First-principles data

Within r2SCAN meta-GGA, In2CuNaS4 (I-42m) is found to have a volume of 23.7 Å^3/atom.

Mg3Bi6Te2Br8 (P-1) was studied in r2SCAN+rVV10, where its mass per unit volume equals 6.14 g/cm3 and its cohesive energy (E_coh) equals 2.90 eV per atom.

Within DFT (PBEsol), WC-type NbN (P-6m2) (-2% axial strain in the [11-20] direction) is found to have a density of electronic states g(E) within roughly 0.2 eV on either side of the Fermi level of 0.111 states/eV per atom, a ħω_p (directional average) of 1.755 eV, a bulk resistivity × MFP, directional mean of 57.70 10⁻¹⁶ Ω m², an E_strain of 7.197 meV atom⁻¹ and a uniaxial stress (+ tensile, − compressive) of -11.05 GPa. Experiment gives NbN (Fm-3m) a plasma energy of 10.6 eV (film, ellipsometry).

Within r2SCAN+U, MnF2 (P-3m1) is found to have a formation energy per atom of -2.85 eV per atom. Measurements on MnF2 (P42/mnm) find a formation enthalpy of -794.96 kJ/mol (298 K).

Within r2SCAN+U+rVV10, Co2SiO4 (Fd-3m) is found to have a largest atom-resolved magnetic moment of 2.62 Bohr magnetons, a saturation magnetization of 1.04 T and an E(lowest non-FM order) − E(FM) of 2 meV per magnetic atom. Measurements on Co2SiO4 (orthorhombic, Pnma) find an ordered moment of 3.3 μB (for Co, 4.2 K).

ZnHgCl4 (I-4) was studied in the Wannier-Mott model (on r2SCAN's masses and permittivity), where its Wannier–Mott exciton Rydberg energy Ry* equals 0.429 eV and its a_exc (Wannier-Mott) equals 5.1 Å.

Sn3KAs3 (Pnma) was studied in r2SCAN+rVV10, where its mass per unit volume equals 5.08 g/cm3, its E_compound − E_competing phases equals -30 meV atom⁻¹ and its cohesive energy (E_coh) equals 3.25 eV per atom.

Hg7As6O18 (R32) was studied in r2SCAN meta-GGA, where its volume equals 15.4 Å^3/atom.

P2SeS2 (Cm) was studied in HSE06 hybrid DFT, where its calculated minimum direct band gap equals 2.83 eV.

Within r2SCAN+rVV10, MnKP (P4/nmm) is found to have a mass per unit volume of 3.11 g/cm3, an E_compound − E_competing phases of -137 meV atom⁻¹ and a cohesive energy (E_coh) of 3.34 eV per atom.

Within r2SCAN meta-GGA, TlCsCO3 (P3m1) is found to have a volume of 21.3 Å^3/atom.

Within r2SCAN meta-GGA, FeP3 (Im-3) is found to have a magnetic moment of 0.23 μB per atom.

fluorite-type NiSi2 (at a pressure of 5 GPa) was studied in r2SCAN meta-GGA, where its density of electronic states g(E) within roughly 0.2 eV on either side of the Fermi level equals 0.265 states/eV per atom, its mean Fermi velocity ⟨v_F⟩ equals 6.502 10⁵ m/s, its ħω_p (directional average) equals 5.281 eV and its bulk resistivity × MFP, directional mean equals 14.07 10⁻¹⁶ Ω m². In experiments on NiSi2 (Fm-3m) at ambient pressure, the plasma energy is 4.6 eV.

RbSnVO4 (P3) was studied in r2SCAN+rVV10, where its magnetic moment equals 0.00 μB per atom.

BaNi3Zn2Si3 (Cmcm) was studied in r2SCAN+rVV10, where its mass per unit volume equals 6.23 g/cm3, its E_compound − E_competing phases equals 42 meV atom⁻¹, its cohesive energy (E_coh) equals 4.30 eV per atom and its total DOS at the Fermi energy equals 0.37 per eV per atom.

Within r2SCAN meta-GGA, Mg3Li4O (P-3m1) is found to have a mass per unit volume of 1.51 g/cm3, an E_compound − E_competing phases of 137 meV atom⁻¹, a cohesive energy (E_coh) of 2.43 eV per atom and a total DOS at the Fermi energy of 0.25 per eV per atom.

Ni4P5S3 (R3) (wavelength: 633, thickness: 200) was studied in r2SCAN meta-GGA, where its lowest principal plasma energy equals 2.40 eV, its ratio of the two largest principal plasma energies (smaller/larger) equals 0.93, its power reflection coefficient at 633 nm equals 46 %, its Q_LSP (−ε′/ε″) at 633 nm equals 0.00, its CIELAB L* equals 75 and its colour coordinate a* equals -1.

Within a fit to the RPA's screening (on r2SCAN's bands), CdZnS2 (Pna21) is found to have a range-separation parameter μ of 1.25 Å⁻¹.

Within optB88-vdW, Cd3CoSeS3 (Amm2) (remark: doubtful: it includes the strain energy of another functional's geometry) is found to have a formation energy per atom of -0.56 eV per atom.

Within PBEsol+U+V (U and V by linear response), CrBiO3 (Pnma) (element: Cr) is found to have a maximum atomic moment m_max within PBEsol+U+V of 2.49 Bohr magnetons.

Within AM05, MoNa2O4 (Fd-3m) is found to have a lowest zone-centre optic mode frequency (negative when imaginary) of 112.2 cm-1.

PbMgLi2 (F-43m) was studied in r2SCAN meta-GGA, where its mass per unit volume equals 5.03 g/cm3, its cohesive energy (E_coh) equals 2.26 eV per atom and its total DOS at the Fermi energy equals 0.084 per eV per atom.

Within DFT (PBE), AlRhCoFe (F-43m) is found to have a mass per unit volume of 7.99 g/cm3, a cohesive energy (E_coh) of 5.22 eV per atom and a total DOS at the Fermi energy of 0.34 per eV per atom.

Ni2BaP2 (I4/mmm) (wavelength: 633, thickness: 10) was studied in DFT (PBEsol), where its lowest principal plasma energy equals 3.79 eV, its ratio of the two largest principal plasma energies (smaller/larger) equals 1, its power reflection coefficient at 633 nm equals 37 %, its Q_LSP (−ε′/ε″) at 633 nm equals 0.00, its CIELAB L* equals 64 and its colour coordinate a* equals 1.

Ga2V (P6/mmm) was studied in PET-OMat-S (machine-learned potential), where its lowest zone-centre optic mode frequency (negative when imaginary) equals 72.54 cm-1.

Within r2SCAN+rVV10 with independent particles and HSE06's gap, at long wavelengths, SnRbI3 (R3c) is found to have a zero-frequency birefringence at the independent-particle level of 0.049 and a long-wavelength refractive index (IPA) of 2.54.

Ga-doped 3C-SiC (10^19 cm⁻³) grown at 2200 °C with an anion share of 1 was studied in r2SCAN (remark: in holes, at the solubility limit), where its log10 of the doping limit in cm⁻³ equals 20.05.

hexagonal close-packed Zr was studied in r2SCAN meta-GGA, where its volume equals 23.5 Å^3/atom. Measurements on Zr (P63/mmc) find a volume of 23.28 Å³/atom (diffraction).

Within r2SCAN meta-GGA, SnNa2S3 (C2/c) is found to have a volume of 21.2 Å^3/atom.

Within DFT-LDA, cubic Na2S is found to have a calculated E_g of 2.42 eV.

MgV4O5 (R3m) was studied in r2SCAN+U, where its calculated minimum direct band gap equals 2.17 eV.

Rb4MgHgF8 (Cmmm) was studied in r2SCAN+rVV10, where its formation energy per atom equals -2.92 eV per atom.